Calculated properties

Crystal	Space group	Case	Theory	Mean atomic volume [Å3/atom]	lab value
orthorhombic InAl3Sb4	No. 25	-	PET-MAD-S 1.6 (machine-learned potential)	30.8	-
trigonal Cu5Pt7	No. 156	-	r²SCAN	14.1	-
cubic CoPtAs	No. 216	-	WC	14.9	-
tetragonal LiAlTiSe4	No. 82	-	HSE	26.1	-
Lu2PdPtP2	Cm	-	HSE	18.2	-
orthorhombic YScGa4	No. 71	-	r²SCAN	19.7	-
tetragonal Li4Cu6Mg2As4S13	No. 121	-	HSE	20.2	-
trigonal KZnScCl6	No. 163	-	r2SCAN+rVV10	26.7	-
cubic Cu3FeS4	No. 215	-	SevenNet-l3i5 (machine-learned potential)	19.2	-
rhombohedral NiCr2SnO6	No. 146	-0.75% biaxial strain in the (11-20) plane	SevenNet-l3i5 (machine-learned potential)	10.8	-
HfSnO4	I41/amd	-	r²SCAN	13.0	-
tetragonal SiGe7	No. 115	-	Tersoff (force field)	22.3	-
trigonal BiMgIO6	No. 149	-	r²SCAN	13.0	-
Ba2SrBi2	P-3m1	-	PET-OMat-S (machine-learned potential)	46.1	-
tetragonal Sr2ZrRuO6	No. 87	-	r²SCAN	13.0	-
hexagonal YCuSb	No. 187	-	r²SCAN	22.1	-
cubic Hf6Al2C	No. 225	-	GGA-PBEsol	18.6	-
hexagonal Hf4CdC2As	No. 187	-	MACE-MPA-0 (machine-learned potential)	16.8	-
monoclinic La2FeRhTe6	No. 12	-	r2SCAN+rVV10	28.8	-
rhombohedral NiPt2Au	No. 166	-	r²SCAN	15.0	-
monoclinic TaNbV3	No. 8	at 9 GPa	SevenNet-0 (machine-learned potential)	14.9	-
monoclinic Ga3AlO6	No. 11	-	r²SCAN	10.2	-
orthorhombic LuAlO3	-	-	r²SCAN	9.9	-
orthorhombic Ca3Ge	No. 63	-	r²SCAN	32.9	-
CdAs2	I4122	+0.8% biaxial strain in the (100) plane	HSE	25.6	-
orthorhombic Cu2Bi2SnO4SeS	No. 63	-	MACE-MPA-0 (machine-learned potential)	15.5	-
hexagonal Sr6AlSb2	No. 189	-	r2SCAN+rVV10	37.4	-
monoclinic K2Cd2SPo2	No. 12	-	r²SCAN	35.0	-
orthorhombic Rb2CdPb	No. 63	-	HSE	44.2	-
tetragonal Cs2KWBrCl5	No. 107	-	GGA-PBEsol	30.8	-
chalcopyrite CuInTe2	-	-	PBEsol+D3	28.5	volume = 29.33 Å³/atom (diffraction)
monoclinic HfRu2Te6	No. 6	-	r2SCAN+rVV10	25.3	-